Simulation summary

strontium tantalum oxynitride (SrTaO₂N) (space group #20) / r²SCAN shifted to the HSE06 gap / calculated absorption onset relative to the band gap: 0.16 eV / threshold energy for direct absorption of 10 per micrometer: 3.02 eV / linear absorption coefficient (direct transitions, 589 nm): 0.00 per μm / maximum theoretical PV efficiency for a 0.5-micrometer-thick absorber (direct absorption only): 16.3 %
kotoite-type magnesium orthoborate / GGA-PBEsol / average volume per atom: 9.3 Å³ per atom [lab value: volume 9.29 Å³/atom (diffraction)]
Hf₂Ta₂O₉ (space group #10), temperature: 300, grain: 20, mass of: Hf, mass: 118.7 / Boltzmann equation in the hybrid HSE06, with Hf's mass set to 118.7 / HSE06 mean phonon thermal conductivity κ_ph from the Boltzmann transport equation for 20 nm grains at 300 K with the mass of one atomic species altered: 5.63 W/(m K)
C12H14AgF6N6Sb (space group C2/c) / HSE / calculated smallest direct gap: 3.13 eV / calculated band-gap energy (incl. SOC): 3.11 eV / calculated direct gap E_g,dir with spin-orbit coupling included: 3.13 eV
La₂ScZn(110) (space group #99), 5.0 Å thin film / HSE / work function φ: 2.99 eV
SrTa2O6 (space group P4/mmm), at 300 K / r²SCAN / κ_L along a: 9.3 W/(m K) / phonon thermal conductivity along b: 9.3 W/(m K) / c-axis lattice thermal conductivity: 6.4 W/(m K)
A15 Ti₃Pd / WC (remark: doubtful: it includes the strain energy of another functional's geometry) / ΔH_f: -0.37 eV per atom
La₂ZnGa (space group #225) / r²SCAN / unscreened Drude plasma energy: 3.28 eV / lowest plasmon energy: 12.10 eV / −ε′/ε″ (633 nm): 0.14 / solar absorptance α_s (opaque): 38 % / visible light transmittance of a 10 nm film: 18 % / mean imaginary part of the interband dielectric function from 800 to 2500 nm: 42
PrSc(BO₃)₂ (space group #148) / r²SCAN shifted to the HSE06 gap (remark: 4f levels left out) / threshold energy for direct absorption of 1 per micrometer: 6.45 eV / calculated absorption onset relative to the band gap: 0.02 eV / threshold energy for direct absorption of 10 per micrometer: 6.97 eV / linear absorption coefficient (direct transitions, 589 nm): 0.00 per μm / maximum theoretical PV efficiency for a 0.5-micrometer-thick absorber (direct absorption only): 0.0 %
TaNbMnFe (space group F-43m) / r²SCAN / largest sphere-integrated spin magnetic moment: 1.65 Bohr magnetons
cubic yttrium oxide (space group #206), F_O-N_O pair / r²SCAN (remark: F_O–N_O(+5) may not be converged) / binding energy (F_O• + N_O•••• → (F_O–N_O)•••••, isolated defects minus complex): -1.13 eV
NiRuAs₆ (space group #12) / r²SCAN / ΔH_f: -0.29 eV per atom
ZrMnAs (space group I4/mmm) / r²SCAN / magnetization M: 0.00 μB per atom
Ra₂MnNpO₆ (space group #225) / r²SCAN+U / average volume per atom: 15.5 Å³ per atom
Mo₂GaC (space group #160) / HSE / lowest Γ-point phonon frequency excluding acoustic modes (imaginary reported as negative): 116.8 cm⁻¹
Bi₃O₂S₃ (space group #139), mobile holes (h⁺) / HSE06+SOC / thermoelectric power (TEP) at 900 K with doping of 1e+18 per cubic centimetre: -160 μV K⁻¹ / thermoelectric power (TEP) at 900 K with doping of 1e+19 per cubic centimetre: -103 μV K⁻¹ / thermoelectric power (TEP) at 900 K with doping of 1e+20 per cubic centimetre: 254 μV K⁻¹ / thermoelectric power (TEP) at 900 K with doping of 1e+21 per cubic centimetre: 138 μV K⁻¹
Cr₃Ge deposited on Ge(110) / r²SCAN with HSE06 band edges / electron injection barrier: 0.53 eV / hole injection barrier: 0.12 eV
B20 RhGe (space group P213) / r²SCAN / Drude plasma energy ħΩ_p: 1.69 eV / v_F,rms: 3.45 ×10⁵ m/s / figure of merit ρ_0λ: 61.4 ×10⁻¹⁶ Ω m²
BiNiTe (space group Pmn21) / r²SCAN+rVV10 / magnetization M: 0.00 μB per atom
C₄H₉Br₂NO₂Pb₂ (space group #2) / HSE / calculated E_g: 4.02 eV
amorphous Si52Sr17Al16Y15 oxynitride with 7% N / r²SCAN with HSE06's shift (remark: a learned potential made the glass) / calculated Tauc gap: 5.617 eV / refractive index at 633 nm: 1.674
K₂Th₂Se₅ (space group #63) / r²SCAN+rVV10 / magnetization M: 0.00 μB per atom
Hf₄Pd₁₅Au (space group #123) / r²SCAN / Hf 5d partial density of states at the Fermi level per eV per Hf atom: 0.20 / Pd 4d partial density of states at the Fermi level per eV per Pd atom: 0.11 / Au 5d partial density of states at the Fermi level per eV per Au atom: 0.21
Sc6InP2Se3 (space group C2/m) / r²SCAN / avg. Bader vol. (Sc): 11.4 Å³ / avg. Bader vol. (In): 33.1 Å³ / avg. Bader vol. (P): 28.4 Å³ / avg. Bader vol. (Se): 29.8 Å³